| compound | space group | method | remark | result | experiment |
|---|---|---|---|---|---|
| monoclinic AgF5Ge | #15 | r²SCAN | has imaginary modes | optical dielectric constant 2.32; refractive index n 1.52; Δn 0.017; below-gap reflectance 0.043; electronic polarizability 7.21 Å³ per formula unit; ωLO,max 726 1/cm | - |
| orthorhombic AuLaOSe | #67 | HSE | - | optical dielectric constant 7.18; refractive index n 2.68; Δn 0.312; below-gap reflectance 0.208; electronic polarizability 13.3 Å³ per formula unit | - |
| NH4Ga(NH3)F4 | C2/m | HSE | - | optical dielectric constant 2.18; refractive index n 1.48; Δn 0.012; below-gap reflectance 0.037; electronic polarizability 7.35 Å³ per formula unit | - |
| tetragonal O12Pb4Ti3Zr | #107 | HSE | - | optical dielectric constant 5.52; refractive index n 2.35; Δn 0.043; below-gap reflectance 0.162; electronic polarizability 38.5 Å³ per formula unit | - |
| trigonal O6Sb2Sn | #162 | HSE | - | optical dielectric constant 4.34; refractive index n 2.08; Δn 0.023; below-gap reflectance 0.123; electronic polarizability 16.2 Å³ per formula unit | - |
| tetragonal O6RhSr2Ta | #87 | HSE | - | optical dielectric constant 4.97; refractive index n 2.23; Δn 0.006; below-gap reflectance 0.145; electronic polarizability 17.0 Å³ per formula unit | - |
| Bi2InO4F | C2/m | r²SCAN | - | optical dielectric constant 5.36; ε_ion 31.8; refractive index n 2.32; Δn 0.148; below-gap reflectance 0.158; electronic polarizability 15.9 Å³ per formula unit | - |
| cubic Ag3NbTe4 | #215 | r2SCAN and r2SCAN+rVV10 | - | optical dielectric constant 7.21; ε_ion 0.53; refractive index n 2.69; Δn 0.000; below-gap reflectance 0.209; electronic polarizability 41.0 Å³ per formula unit | - |
| monoclinic Na(C2H5O2N)(NO3) | #9 | HSE | - | optical dielectric constant 2.22; refractive index n 1.49; Δn 0.132; below-gap reflectance 0.039; electronic polarizability 10.2 Å³ per formula unit | - |
| tetragonal N2SrZr | #129 | r²SCAN | - | optical dielectric constant 6.24; ε_ion 20.5; refractive index n 2.50; Δn 0.048; below-gap reflectance 0.183; electronic polarizability 10.3 Å³ per formula unit | - |
| monoclinic BaF6Ge2 | #15 | HSE | - | optical dielectric constant 2.46; refractive index n 1.57; Δn 0.033; below-gap reflectance 0.049; electronic polarizability 12.5 Å³ per formula unit | - |
| tetragonal CuMg6O8Zn | #123 | HSE | - | optical dielectric constant 3.49; refractive index n 1.87; Δn 0.000; below-gap reflectance 0.091; electronic polarizability 16.2 Å³ per formula unit | - |
| rhombohedral S8TeTi3 | #166 | HSE | - | optical dielectric constant 12.1; refractive index n 3.48; Δn 1.746; below-gap reflectance 0.307; electronic polarizability 48.0 Å³ per formula unit | - |
| monoclinic Cl2Hg2P | #12 | HSE | - | optical dielectric constant 5.85; refractive index n 2.42; Δn 0.121; below-gap reflectance 0.172; electronic polarizability 17.4 Å³ per formula unit | - |
| CdGaSbSe | R3m | HSE | - | optical dielectric constant 9.33; refractive index n 3.05; Δn 0.150; below-gap reflectance 0.257; electronic polarizability 19.9 Å³ per formula unit | - |
| triclinic Bi2Ca2O5 | #2 | HSE | - | optical dielectric constant 4.23; refractive index n 2.06; Δn 0.118; below-gap reflectance 0.119; electronic polarizability 18.5 Å³ per formula unit | - |
| cubic PbSe2 | #205 | HSE | - | optical dielectric constant 9.95; refractive index n 3.15; Δn 0.000; below-gap reflectance 0.269; electronic polarizability 16.5 Å³ per formula unit | - |
| rhombohedral As2BaO8Sr2 | #166 | HSE | - | optical dielectric constant 3.11; refractive index n 1.76; Δn 0.012; below-gap reflectance 0.076; electronic polarizability 18.5 Å³ per formula unit | - |
| trigonal InO6TeY | #163 | r²SCAN | - | optical dielectric constant 3.69; ε_ion 8.55; refractive index n 1.92; Δn 0.102; below-gap reflectance 0.099; electronic polarizability 13.4 Å³ per formula unit | - |
| rhombohedral Ba7O21Ta4Ti2 | #166 | r²SCAN | - | optical dielectric constant 4.57; ε_ion 32.9; refractive index n 2.14; Δn 0.126; below-gap reflectance 0.131; electronic polarizability 61.9 Å³ per formula unit | - |
| gamma-CoO6V2 | #2 | r2SCAN+U and HSE06 | - | optical dielectric constant 5.12; ε_ion 10.0; refractive index n 2.26; Δn 0.184; below-gap reflectance 0.150; electronic polarizability 13.7 Å³ per formula unit | - |
| orthorhombic Cu2S2Se2SiZn | #42 | HSE | - | optical dielectric constant 6.60; refractive index n 2.57; Δn 0.091; below-gap reflectance 0.193; electronic polarizability 24.2 Å³ per formula unit | - |
| orthorhombic GaO4P | #20 | r²SCAN | - | optical dielectric constant 2.46; ε_ion 2.27; refractive index n 1.57; Δn 0.008; below-gap reflectance 0.049; electronic polarizability 6.53 Å³ per formula unit | GaO4P (P3121): electronic permittivity = 2.57 (optical); GaO4P (quartz type, P3121): refractive index = 1.603 (at 589 nm) |
| cubic Ba2HfO6Sn | #225 | r²SCAN | - | optical dielectric constant 4.21; ε_ion 18.3; refractive index n 2.05; Δn 0.000; below-gap reflectance 0.119; electronic polarizability 17.7 Å³ per formula unit | - |